Calculated properties

- MoNi$_2$ in Cmcm: HSE06 hybrid DFT calculated energy gap 0.00 eV
- andalusite (Al$_2$SiO$_5$), silicon vacancy (VSi): r2SCAN with HSE06 band edges (remark: further charges may be stable) 0–0 transition energy for hole capture starting from charge state -2 3.50 eV, relaxation energy E$_{rel}$ (hole capture, initial charge -2) 0.95 eV, average phonon energy for hole capture in charge state -2 80 meV, S (Huang–Rhys, lower bound) for h⁺ capture at q = -2 11.8, classical energy barrier for hole capture by multiphonon emission at charge -2 1.73 eV, E$_{em}$ (radiative h⁺ capture, initial charge -2) 2.56 eV
- IrSn4 in Ccce, (110) surface, ending in Sn over Sn and Ir: r2SCAN meta-GGA electron work function 4.26 eV
- ZnO, substitutional silver impurity at the zinc site (AgZn), in the growth that favours it most: r2SCAN with HSE06 band edges (remark: further charges may be stable) formation energy E$_f$ of the defect with charge 0 for a Fermi level at the top of the valence band 2.09 eV, formation energy E$_f$ of the defect with charge -1 for a Fermi level at the top of the valence band 3.53 eV
- Ni$_2$Cu$_3$Ga$_8$ in Cmmm: r2SCAN meta-GGA CIELAB lightness 81, CIELAB a* (+ red, − green) -3, yellowness (b*) -5, C*$_{ab}$ 6
- Cs$_2$RbFeF$_6$ in I4/m, spins ferromagnetic: r2SCAN meta-GGA net spin moment 0.50 μB per atom
- Na$_{14}$LiCuSi$_{16}$O$_{16}$N$_{16}$ in P1: r2SCAN meta-GGA self-trapped hole (STH) binding energy 2.03 eV, hole polaron level above the VBM 3.35 eV
- L12 TaRh$_3$: HSE06 hybrid DFT average volume per atom 14.2 Å³ per atom; vs measured: volume 14.38 Å³/atom (diffraction)
- C$_6$H$_2$Br$_2$Cl$_3$NO in P2$_1$/c: r2SCAN+rVV10 average QTAIM atomic volume of C 8.9 Å3, average QTAIM atomic volume of H 4.2 Å3, average QTAIM atomic volume of O 16.9 Å3, average QTAIM atomic volume of N 13.4 Å3, average QTAIM atomic volume of Br 37.0 Å3, average QTAIM atomic volume of Cl 28.2 Å3
- NiPtPdSi$_3$ in P4mm, at 20 GPa: rev-vdW-DF2 density of states within about 0.2 eV of the Fermi energy 0.267 states/eV per atom
- ordered NiSb$_{0.5}$As$_{0.5}$ in Pbcm: r2SCAN meta-GGA average QTAIM atomic volume of Ni 11.8 Å3, average QTAIM atomic volume of Sb 20.8 Å3, average QTAIM atomic volume of As 18.0 Å3
- Na$_2$ZnGeSe$_4$ in I$\bar{4}$: r2SCAN+rVV10 band center ε_4p − E$_{VBM}$ of occupied Se states -1.90 eV
- Sr$_3$Te$_4$O$_{11}$ in P$\bar{1}$, n-type carriers: HSE06+SOC maximum power factor per unit relaxation time (PF/τ) at 300 K 7.3 ×10¹⁰ W/(m K² s), maximum power factor per unit relaxation time (PF/τ) at 600 K 8.4 ×10¹⁰ W/(m K² s), maximum power factor per unit relaxation time (PF/τ) at 900 K 8.1 ×10¹⁰ W/(m K² s)
- cubic inverse perovskite Ca$_3$GeO, +1.5% uniaxial strain along [001]: GGA-PBEsol energy difference ΔE with respect to the unstrained lattice 1.503 meV/atom, stress along the uniaxial loading direction (positive for tension) 1.669 GPa
- Hg$_{0.743}$Zn$_{0.257}$Se in F$\bar{4}$3m, random mixed crystal: r2SCAN+rVV10 average volume per atom 27.1 Å³ per atom
- In$_2$Te$_2$S in C2/m: r2SCAN+rVV10 shifted to the HSE06 gap static index of refraction (electronic only) 2.64, high-frequency relative permittivity 6.96, real part of the complex refractive index at 589 nm 3.00, long-wavelength birefringence 0.051, birefringence (λ = 589 nm) 0.248, direct optical absorption onset E$_{onset}$ at 1 μm⁻¹ 2.23 eV
- BaZn$_2$F$_6$ in P$\bar{3}$1m: r2SCAN meta-GGA ΔE$_{hull}$ 24 meV/atom, cohesive energy 4.26 eV atom⁻¹, mass density 4.56 g/cm3
- MgTiRhAl in F$\bar{4}$3m: r2SCAN meta-GGA pressure derivative of the band gap 14.7 meV/GPa, calculated bandgap volume deformation potential α$_V$ -2.07 eV, calculated derivative of the smallest direct gap with respect to ln V -2.03 eV, bulk modulus B 140 GPa
- Mn$_2$RhSe$_4$ in C2/m: r2SCAN meta-GGA C$_{46}$ -10.7 GPa
- Sr2SiS4 in P21: r2SCAN meta-GGA average volume per atom 24.8 Å³ per atom
- Fe$_5$(TeO$_3$)$_6$Cl$_2$ in P1: HSE06 hybrid DFT calculated min. direct gap 1.25 eV, calculated band-gap energy (incl. SOC) 1.16 eV
- CrTiSnO$_6$ in P4$_2$nm: HSE06 hybrid DFT size of the largest magnetic moment inside any chromium atomic sphere 1.74 μ_B
- Li2EuGeS4 in I-42m: vdW-DF-cx net spin moment 0.87 μB per atom
- ZrTa2C in Cmmm, (010) surface, ending in Ta over ZrC: r2SCAN meta-GGA mean tensile surface stress (τ$_{11}$ + τ$_{22}$)/2 1.7 N/m